Computed values

When L21 InPd2Sc is calculated with PET-OMAD-S (machine-learned potential), the softest optical mode frequency at q = 0 (negative if unstable) is 94.09 cm^-1, the mean linear expansion coefficient α at 300 K is 14.97 ppm/K, the mean Gruneisen parameter ⟨γ⟩ (300 K) is 2.405, the CP(T = 300 K) is 99.16 J/(mol K) and the entropy at 298.15 K is 157.48 J/(mol K).
We ran PBEsol on NiAs-type SnPt (at 4 GPa) and found that its entropy at 298.15 K is 81.10 J/(mol K).
We ran PET-OMAD-S (machine-learned potential) on trigonal GaYScN3 (P3m1) and found that its entropy at 298.15 K is 119.22 J/(mol K).
We ran r2SCAN, harmonic on L21 InAg2Gd and found that its vibrational contribution to the entropy at 298 K using the r²SCAN functional is 191.6 J/(mol K), its lowest cell-doubling phonon frequency (r2SCAN, negative if imaginary) is 17 cm^-1, its r2SCAN wavenumber of the highest optical mode at Γ excluding the non-analytical term is 131 cm^-1, its average phonon frequency (r2SCAN) is 91 cm^-1, its zero-point energy (r2SCAN) is 16.9 meV/atom and its frequency of the strongest phonon instability calculated with r2SCAN (imaginary shown as negative, 0 if no mode is unstable) is 0 cm^-1.
We ran PET-OMAD-S (machine-learned potential) on orthorhombic W3Ta (Cmmm) and found that its softest optical mode frequency at q = 0 (negative if unstable) is 87.47 cm^-1, its mean linear expansion coefficient α at 300 K is 5.135 ppm/K, its mean Gruneisen parameter ⟨γ⟩ (300 K) is 1.644, its CP(T = 300 K) is 96.16 J/(mol K) and its entropy at 298.15 K is 138.44 J/(mol K).
When tetragonal VAg2KO4 (I-42m) is calculated with a learned potential, harmonic, at constant volume, on a structure that the potential relaxed and DFT didn't, the constant-volume heat capacity CV at 298 K (MLIP, harmonic approximation) is 164.0 J/(mol K).
We ran PBEsol, harmonic on KCuS (Pnma) and found that its edge ratio ν_high/ν_low of the lowest-frequency vibrational band gap calculated with PBEsol (1 if no gap opens) is 1.41, its PBEsol zero-point energy is 29.5 meV/atom and its vibrational entropy at 298 K (PBEsol) is 116.4 J/(mol K).
When antifluorite Na2O is calculated with LDA, the softest optical mode frequency at q = 0 (negative if unstable) is 253.0 cm^-1, the mean linear expansion coefficient α at 300 K is 23.37 ppm/K, the mean Gruneisen parameter ⟨γ⟩ (300 K) is 1.474, the CP(T = 300 K) is 67.89 J/(mol K) and the entropy at 298.15 K is 70.86 J/(mol K). Experimentally, it has a heat capacity of 68.2 J/(mol K) (C1 type, 298 K) and a standard entropy of 72.8 J/(mol K) (298 K).
We ran self-consistent phonons (a learned potential corrected by PBEsol, on DFT's structure as the potential relaxed it when warm) on hexagonal AcBr3 (P63/m) and found that its lowest dynamically stable temperature from SCPH with a PBEsol-corrected potential is 0.0 K, its static frequency ω of the lowest-lying unit-cell-doubling phonon at T = 300 K by SCPH on a PBEsol-corrected potential is 22 cm^-1, its static SCPH frequency of the lowest Γ-point optical mode at 300 K with a PBEsol-corrected potential is 55 cm^-1, its lowest static phonon frequency in the superlattice at 300 K (SCPH, PBEsol-corrected potential) is 22 cm^-1, its vibrational entropy at 300 K (SCPH, PBEsol-corrected ML potential) is 180.8 J/(mol K) and its lattice vibrational contribution to the free energy at 300 K within SCPH on a PBEsol-corrected potential is -61.8 meV/atom.
We ran a learned potential, harmonic, at constant volume, on a structure that the potential relaxed and DFT didn't on trigonal Ni12Ti3Zr (P-3m1) and found that its constant-volume heat capacity CV at 298 K (MLIP, harmonic approximation) is 366 J/(mol K).
When NaYS2 (R-3m) is calculated with PET-OMAD-S (machine-learned potential), the softest optical mode frequency at q = 0 (negative if unstable) is 125.5 cm^-1, the mean linear expansion coefficient α at 300 K is 23.99 ppm/K, the basal-plane linear expansion coefficient α⊥ at 300 K is 10.03 ppm/K, the αc at 300 K is 51.92 ppm/K, the mean Gruneisen parameter ⟨γ⟩ (300 K) is 1.967 and the CP(T = 300 K) is 96.96 J/(mol K).
We ran PET-OMAD, anharmonic (SCPH), at 300 K (on a structure that the potential relaxed and DFT didn't) on KBiF6 (R-3) (temperature: 300) and found that its volume at 300 K from SCPH with a machine-learned potential is 17.65 Å^3/atom and its S_vib (300 K, SCPH, MLIP) is 269.6 J/(mol K). Experiment gives KBiF6 (P-4c2) a volume of 17.33 Å³/atom (diffraction).
When tetragonal CaB2S4 (I-4) is calculated with PBEsol, harmonic, the edge ratio ν_high/ν_low of the lowest-frequency vibrational band gap calculated with PBEsol (1 if no gap opens) is 1.03, the PBEsol zero-point energy is 65.5 meV/atom, the vibrational entropy at 298 K (PBEsol) is 138.6 J/(mol K) and the PBEsol harmonic phonon heat capacity CV at 298 K is 134.4 J/(mol K).
When hexagonal close-packed Os is calculated with PBEsol, the entropy at 298.15 K is 31.86 J/(mol K). Measurements on it find a standard entropy of 32.64 J/(mol K) (298 K).
We ran r2SCAN, harmonic on hexagonal Mo2N (P63/mmc) and found that its upper edge divided by lower edge of the lowest-frequency gap in the r2SCAN phonon spectrum (set to 1 without a gap) is 1.36, its zero-point energy (r2SCAN) is 56.6 meV/atom and its vibrational contribution to the entropy at 298 K using the r²SCAN functional is 63.9 J/(mol K).
We ran PET-OMAD-S (machine-learned potential) on YTi3N4 (Pm-3m) and found that its mean linear expansion coefficient α at 300 K is 8.107 ppm/K, its mean Gruneisen parameter ⟨γ⟩ (300 K) is 1.963, its CP(T = 300 K) is 157.20 J/(mol K) and its entropy at 298.15 K is 139.60 J/(mol K).